Simulation summary

| compound | space group | case | theory | remark | result | lab value |
|---|---|---|---|---|---|---|
| Cu6Ga2Al | C2/m | - | r²SCAN | - | plasma frequency 7.53 eV; rms Fermi velocity 10.8 ×10⁵ m/s; resistivity times mean free path 9.69 ×10⁻¹⁶ Ω m²; lowest plasma frequency 7.23 eV; highest plasma frequency 7.74 eV; resistivity times mean free path along best axis 9.42 ×10⁻¹⁶ Ω m² | - |
| B1 yttrium phosphide | - | - | HSE06 + SOC | - | undoped conductivity over relaxation time (300 K) 38 ×10¹⁸ per Ω m s; undoped conductivity over relaxation time (600 K) 41 ×10¹⁸ per Ω m s; undoped conductivity over relaxation time (900 K) 45 ×10¹⁸ per Ω m s | - |
| orthorhombic Ba1 Pd1 Sc1 Se3 | Pnma, #62 | - | r²SCAN+rVV10 | - | elastic constant (C11) 76.2 GPa; elastic constant (C12) 38.3 GPa; elastic constant (C13) 37.9 GPa; elastic constant (C22) 87.4 GPa; elastic constant (C23) 33.0 GPa; elastic constant (C33) 86.5 GPa | - |
| tetragonal Ba2 Bi1 Ca2 S1 Sb1 | I4mm, #107 | - | HSE06 + SOC | - | undoped Seebeck coefficient (600 K) -24 μV/K; undoped Seebeck coefficient (900 K) -30 μV/K | - |
| orthorhombic Nb2 Ni3 S8 | Pbam, #55 | - | r²SCAN | - | elastic constant (C44) 22.2 GPa; elastic constant (C55) 25.8 GPa; elastic constant (C66) 38.6 GPa | - |
| triclinic La2 O5 Sb1 | P-1, #2 | - | r²SCAN+rVV10 | - | energy of formation -2.99 eV per atom | - |
| delafossite cuprous ferrite | R-3m, #166 | - | PBE | - | lattice constant a 3.060 Å; lattice constant c 17.177 Å | a = 3.034, c = 17.169 Å (powder, X-ray diffraction) |
| CeAcSbO2 | I4mm | - | r²SCAN | - | nearest neighbours (Ce–O) 2.33 Å; nearest neighbours (Ac–O) 2.47 Å; nearest neighbours (Ce–Sb) 3.56 Å | - |
| orthorhombic ordered Cd0.25Zn0.75Se | Amm2, #38 | - | r²SCAN | signs depend on the cell's orientation | second-harmonic coefficient (d32) 24.9 pm/V; second-harmonic coefficient (d31) -22.4 pm/V; second-harmonic coefficient (d33) 2.09 pm/V | - |
| rhombohedral Se6 Ti2 Zr1 | R-3, #148 | +4.5% (0001) biaxial strain | optB88-vdW | - | computed band gap 0.00 eV | - |
| tetragonal Ni1 Pt4 Zn3 | I4/mmm, #139 | - | r²SCAN | - | field gradient Vzz (Ni) 6.43 ×10²¹ V/m²; field gradient's asymmetry (Ni) 0.26; quadrupole coupling size (Ni) 25.2 MHz; highest NQR line (Ni) 12.7 MHz | - |
| tetragonal Ag1 Ga1 S4 Zn2(1 1 0) slab | I-42m, #121 | AgGaS2-terminated, with S beneath, from the bulk band edges | HSE06 | - | surface ionization energy 6.54 eV | - |
| orthorhombic Ca7 N6 Sn1 | Ibam, #72 | calculated at 600 K | r²SCAN | - | lattice thermal conductivity within one 100 nm grain (a) 1.6 W/(m K); lattice thermal conductivity within one 100 nm grain (b) 1.8 W/(m K); lattice thermal conductivity within one 100 nm grain (c) 1.5 W/(m K) | - |
| orthorhombic Bi1 Na1 Ni1 O4 | Imma, #74 | - | r²SCAN+U | - | sizes of spin moments (with spin-orbit coupling, Ni) 1.70 μB | - |
| MgCu2-type lanthanum dialuminide | - | - | LDA | - | lattice constant a 7.992 Å | a = 8.125 Å (C15) |
| rhombohedral Ag6 F12 Tl1 | R-3, #148 | - | HSE06 | - | computed band gap 0.34 eV | - |
| tetragonal Ba1 Ge1 Ir1 Sn1 | P4/nmm, #129 | - | r²SCAN | - | nearest neighbours (Ir–Ge) 2.46 Å; nearest neighbours (Sn–Sn) 2.98 Å; nearest neighbours (Ba–Ge) 3.42 Å | - |
| MnFeAl2 | I4/mmm | (101) surface, ending in Al over Fe | r²SCAN | - | work function 4.48 eV | - |
| monoclinic Bi1 Li2 Te4 Y1 | P2/m, #10 | - | r²SCAN shifted to the HSE06 gap + SOC | - | computed onset above band gap 0.18 eV; onset of direct absorption at 10 per μm 1.76 eV; direct absorption at 589 nm 33 per μm; efficiency of an ideal solar cell 0.5 μm thick by direct absorption 28.2 % | - |
| LaY2Cd | Pmm2 | - | r²SCAN | - | density of states within about 0.2 eV of the Fermi level 1.250 states/eV per atom; mean Fermi velocity 2.244 10⁵ m/s; shear modulus (Hill average) 19.05 GPa; Young's modulus (Hill average) 49.29 GPa; Drude plasma energy (mean over directions) 2.710 eV; resistivity times mean free path, ρλ (mean over directions) 18.50 10⁻¹⁶ Ω m² | - |
| amorphous Ta43Hf32Zr25 oxide | - | - | r²SCAN+rVV10 | a learned potential made the glass | density 7.798 g/cm³; Young's modulus 121.041 GPa; mean coordination of the cations 6.217; mean bond length 2.059 Å; formation energy -3.383 eV/atom | - |
| NaNbTe2 | P63/mmc | - | HSE06 | - | computed band gap 0.87 eV | - |
| cotunnite-type barium hydride (001) on a hexagonal cadmium sulfide (10-10) substrate | - | - | r²SCAN+rVV10 | - | work of separation 1.28 J/m²; shortest distance across 1.83 Å; interface dipole -1.81 eV | - |
| tetragonal N1 Sc2 Ti1 Zn1 | P4/mmm, #123 | -3% [001] uniaxial strain | r²SCAN | - | density of states within about 0.2 eV of the Fermi level 0.499 states/eV per atom; energy relative to the unstrained cell 12.84 meV/atom; uniaxial stress, positive in tension -8.817 GPa | - |